Simulation summary

Formula; Space group; System; Functional; Calculated Eg [eV]; observed
UO2Cl; Cmcm; -; r²SCAN; 1.02; -
CaAlSiN3; Cc; -; r²SCAN; 3.82; CaAlSiN3 (alloy, Cmc21): band gap = 5.0 eV
α-MnTe; P63/mmc; -; HSE; 1.35; band gap = 1.3 eV (NiAs type)
In(NO2)Cl2; C2/c; -; HSE; 4.73; -
BN; Fmm2; -1% biaxial strain in the (010) plane; vdW-DF-cx; 3.17; unstrained BN (hexagonal, P63/mmc): band gap = 6.4 eV (approximate)
Ca3NSb; Pm-3m; -; r²SCAN; 0.72; -
Tl2PdF6; Fm-3m; -; HSE; 3.07; -
Ba2AuAs; R-3m; -; r²SCAN; 0.82; -
KNa(IO3)2; R3; -; r2SCANh; 4.16; -
CsSnClI2; P4/mmm; -; WC; 0.25; -
NaSbF6; Fm-3m; -; HSE06@PBE; 7.71; -
hexagonal ReB2; P63/mmc; -; r²SCAN; 0.00; -
graphite (C); P63/mmc; +2.4% biaxial strain in the (0001) plane, other dimensions held; HSE; 0.00; unstrained C (graphite, P63/mmc): band gap = 0.0 eV (0 K)
Tl3Cu3Ta2S8; C2; -; r2SCAN+rVV10; 1.95; -
SrPb; Cmcm; on the lattice of SrSn; LDA; 0.00; -
MgCdZnP2; P2/m; -; HSE; 0.99; -
double perovskite Ca3TeO6; -; -; r²SCAN; 4.35; -
Ti2Cd; I4/mmm; -; vdW-DF-C09; 0.00; -
BaTeO3; R3m; -; G0W0 with spin-orbit coupling; 2.72; BaTeO3 (P21/m): band gap = 3.7 eV (powder, diffuse reflectance)
BiGa2Al(BO3)4; C2; -; HSE; 5.42; -
LaSb3F12; R3m; -; r2SCAN+D3; 4.95; -
Ga2AlN3; P3m1; -1% biaxial strain in the (0001) plane; LDA; 2.41; Ga2AlN3 (alloy, P63mc): band gap = 4.09 eV (film, photoluminescence peak)
La2NiZnPb2; P3m1; -; r²SCAN; 0.00; -
chalcopyrite In0.5Ga0.5P; I-42d; -; r2SCAN+rVV10; 1.64; In0.5Ga0.5P (alloy, F-43m): band gap = 1.9 eV (298 K, direct, random alloy (disordered Ga/In))